First-principles data

Calculations on CaMgSi (calcium magnesium silicide) (Pnma, No. 62) with r2SCAN0 yield a computed band gap of 1.00 eV. In the lab, it shows a band gap of 0.26 eV (photoemission).
Calculations on Y₃Pd₄As₄ (Immm, No. 71) (in the Y₃Co₄As₄ lattice) with DFT-HSE06 yield a computed band gap of 0.00 eV.
Calculations on Heusler FeCo2Ge (Fm-3m) with DFT-HSE06 yield a computed band gap of 0.00 eV.
With DFT (LDA), we obtain for ordered Sr₀.₅Ca₀.₅S (R3̄m, No. 166) a computed band gap of 2.20 eV.
Calculations on Ti₃Bi₂Sb (Cmcm, No. 63) (in the Hf₃Bi₂Sb lattice) with HSE12s yield a computed band gap of 0.00 eV.
With DFT-HSE06, we obtain for the Zr₂AuAl₂(100) surface (P4/mbm, No. 127) (thickness t = 9.8 Å) a computed band gap of 0.00 eV.
Calculations on Pt₃Cu₅ (R3̄m, No. 166) with DFT-HSE06 yield a computed band gap of 0.00 eV.
Calculations on AgNi₂VSe₄ (P4̄2m, No. 111) with DFT-r2SCAN yield a computed band gap of 0.00 eV.
With DFT-HSE06, we obtain for WSi (P4/nmm, No. 129) a computed band gap of 0.00 eV.
Calculations on Ti5Ru3 (P4/mmm) with DFT-r2SCAN yield a computed band gap of 0.00 eV.
With GW (G0W0 from r2SCAN), we obtain for Mg₂TiO₄ (dimagnesium titanate) (P4₃22, No. 95) (start: r²SCAN) a computed band gap of 6.09 eV.
With DD-r2SCANH, we obtain for RbAgC2 (P4/mmm) a computed band gap of 4.87 eV.